Formula & Symmetry & System & Functional & Remark & Result & lab value \\
\hline
Rb3Cd2Cl4F3 & Imm2 & - & DFT-HSE06 & - & theoretical direct gap E_g^dir 5.12 eV; theoretical electronic band gap E_g with SOC included 4.80 eV & - \\
BaIn2(P2O7)2 & C2/c, No. 15 & at 300 K & DFT-r2SCAN & - & size of cubic forces relative to harmonic forces in per cent for classical thermal motion 13; four-phonon percentage of the total scattering rate of heat-carrying phonons 12; 100 × κ_C/(κ_P + κ_C) 35 & - \\
Y2ScInC & P4/mmm, No. 123 & - & DFT-r2SCAN & - & solar energy absorption of an opaque layer 54 %; T_vis of a 10 nm film 22 %; energy width ΔE of the hyperbolic window 0.00 eV; avg. Im ε_inter for λ from 800 to 2500 nm 16 & - \\
Ta2MnPd9 & I4/mmm & -1.2% uniaxial strain along [100] & DFT-r2SCAN & not the ground state & magnetization M 0.42 μB/atom & - \\
C14H12Br2HgN2O4 & C2/c, No. 15 & - & r²SCAN+rVV10 & - & 2p-projected electron count per N site in the occupied bands 3.6; occupied N 2p band centre relative to the VBM -3.87 eV; 1s-projected electron count per H site in the occupied bands 0.7; occupied H 1s band centre relative to the VBM -5.36 eV; 5d-projected electron count per Hg site in the occupied bands 9.9; occupied Hg 5d band centre relative to the VBM -5.12 eV & - \\
C18H10Cl2 & P-1, No. 2 & at 2 GPa & HSE06+D3 & - & mean atomic volume 9.5 Å³ per atom & C18H10Cl2 (P-1) at ambient pressure: volume 10.80 Å³/atom (293 K, diffraction) \\
HfNbZn4 & F-43m, No. 216 & - & DFT-r2SCAN & - & G 79.6 GPa; Young modulus 200 GPa; Poisson's ratio (μ) 0.26; volumetric mass density 9.55 g cm⁻³; hydrostatic bulk modulus 136 GPa; Ranganathan–Ostoja-Starzewski anisotropy index 0.01 & - \\
Na3AgGe & Cmcm, No. 63 & - & DFT-r2SCAN & - & nearest-neighbour Ag–Ge distance 2.57 Å; shortest Na–Na distance 3.00 Å; nearest-neighbour Na–Ge distance 3.10 Å & - \\
BaRhBiSb & P4/nmm & - & r²SCAN+rVV10 & - & DOS at E_F 0.71 per eV per atom & - \\
Bi2S2Se & R-3m, No. 166 & 2D slab, 2 layers & r²SCAN+D3(BJ) & - & cleavage energy E_cl 0.31 J/m² & - \\
AcNbVO6 & C2, No. 5 & - & r²SCAN+U & - & actinium electric field gradient (V_zz) -15.6 ×10²¹ V/m²; EFG asymmetry (Ac) 0.28; niobium electric field gradient (V_zz) -6.12 ×10²¹ V/m²; EFG asymmetry (Nb) 0.63; unsigned quadrupole coupling constant (QCC) of Nb 47.4 MHz; position of the highest-frequency peak in the niobium NQR spectrum 7.64 MHz & - \\
hexagonal La2O3 & - & complex of a Ge dopant on a La site and the La vacancy & DFT-HSE06 & the host may rearrange around Ge_La–v_La(+1); Ge_La–v_La can rearrange into a lower defect; the host may rearrange around v_La(0) & binding energy E_b for Fermi level at the host's own trapped hole's level (> 0 is attractive) 0.58 eV & - \\